Calculations on InSbS3 in C2/m ((100) plane strained biaxially by +0.5%) with r²SCAN+D3(BJ) yield a mean atomic volume of 24.5 Å³ per atom.
With r2SCAN meta-GGA, we obtain for K2RuO2Cl4 in I4/mmm a mean atomic volume of 23.6 Å³ per atom.
Calculations on Ni3Pd3Cd2 in P-3m1 ((2,2) superlattice) with r2SCAN meta-GGA yield a mean atomic volume of 14.5 Å³ per atom.
With DFT (PBEsol), we obtain for SnPb4S2Te3 in I4mm ((001) plane strained biaxially by +1.6%) a mean atomic volume of 30.9 Å³ per atom.
With DFT-LDA, we obtain for CdAs2 in I4122 a mean atomic volume of 23.7 Å³ per atom.
Calculations on YZnGa in P63/mmc with r2SCAN meta-GGA yield a mean atomic volume of 20.1 Å³ per atom.
With r2SCAN meta-GGA, we obtain for Na2BaSiSe4 in I-42m a mean atomic volume of 28.1 Å³ per atom.
With r2SCAN meta-GGA, we obtain for Ti3MoB4 in Pm a mean atomic volume of 10.4 Å³ per atom.
With SCAN+rVV10, we obtain for CaPN in P21/m a mean atomic volume of 16.5 Å³ per atom.
Calculations on Ta3Au in P4/mmm with r2SCAN meta-GGA yield a mean atomic volume of 17.7 Å³ per atom. As measured, Ta3Au (Pm-3n) has a volume of 17.78 Å³/atom (diffraction).
Calculations on V3N2 in R-3c with HISS+SOC yield a mean atomic volume of 9.4 Å³ per atom.
Calculations on In2AlN3 in P-3m1 (pressurized to 9 GPa) with DFT (PBEsol) yield a mean atomic volume of 10.7 Å³ per atom.
With r2SCAN meta-GGA, we obtain for Hf2Nb7 in C2/m a mean atomic volume of 18.9 Å³ per atom.
Calculations on cubic CsSrCl3 in Pm-3m with r²SCAN+rVV10 yield a mean atomic volume of 35.6 Å³ per atom.
With r2SCAN meta-GGA, we obtain for Sr3HfV2O9 in P-3m1 a mean atomic volume of 12.1 Å³ per atom.
With r2SCAN meta-GGA, we obtain for wolframite-type ScTaO4 a mean atomic volume of 11.7 Å³ per atom.
Calculations on BaAuSn3 in I4mm with PET-OMat-S (machine-learned potential) yield a mean atomic volume of 29.5 Å³ per atom. In experiments on it, the volume is 27.75 Å³/atom (293 K, diffraction).
With r2SCAN meta-GGA, we obtain for CsZnPO4 in Pnma a mean atomic volume of 16.9 Å³ per atom. Experiment gives it a volume of 16.92 Å³/atom (diffraction).
Calculations on Ca2CdN2 in I4/mmm with PET-OMAD-S (machine-learned potential) yield a mean atomic volume of 16.8 Å³ per atom.
With r2SCAN meta-GGA, we obtain for MnPd12Cu3 in P4/mmm a mean atomic volume of 14.3 Å³ per atom.
Calculations on CsIr4Ge3 in P4/mmm with r2SCAN meta-GGA yield a mean atomic volume of 21.5 Å³ per atom.
Calculations on SrPb5Te6 in C2/m ((010) plane strained biaxially by +3%) with PET-MAD-S 1.6 (machine-learned potential) yield a mean atomic volume of 36.8 Å³ per atom.
With r2SCAN meta-GGA, we obtain for InBiTa2O8 in P-1 a mean atomic volume of 12.8 Å³ per atom.
Calculations on Na2LiGaAs2 in Cmce with r2SCAN meta-GGA yield a mean atomic volume of 20.5 Å³ per atom. Experiment gives it a volume of 20.82 Å³/atom (diffraction).
Calculations on LiAlO2 in P41212 with r2SCAN meta-GGA yield a mean atomic volume of 10.4 Å³ per atom. Experiment gives it a volume of 10.52 Å³/atom (diffraction).
Calculations on SrCa2Ge6 in P6/mmm with r2SCAN meta-GGA yield a mean atomic volume of 24.0 Å³ per atom.
With DFT (PBEsol), we obtain for RbY2AgS4 in P-6m2 a mean atomic volume of 23.5 Å³ per atom.
With r²SCAN+rVV10, we obtain for K3Ce2DySe6 in C2/m a mean atomic volume of 30.2 Å³ per atom.
Calculations on α-BaCaAlF7 with r2SCAN meta-GGA yield a mean atomic volume of 13.5 Å³ per atom. As measured, it has a volume of 13.59 Å³/atom (293 K, diffraction).
Calculations on YHfPt4Ge2 in P-6m2 with DFT-LDA yield a mean atomic volume of 17.2 Å³ per atom.
With r²SCAN+rVV10, we obtain for Fr2Te5 in C2/m a mean atomic volume of 43.2 Å³ per atom.
With r²SCAN+rVV10, we obtain for Ta2S8I in I422 a mean atomic volume of 23.5 Å³ per atom.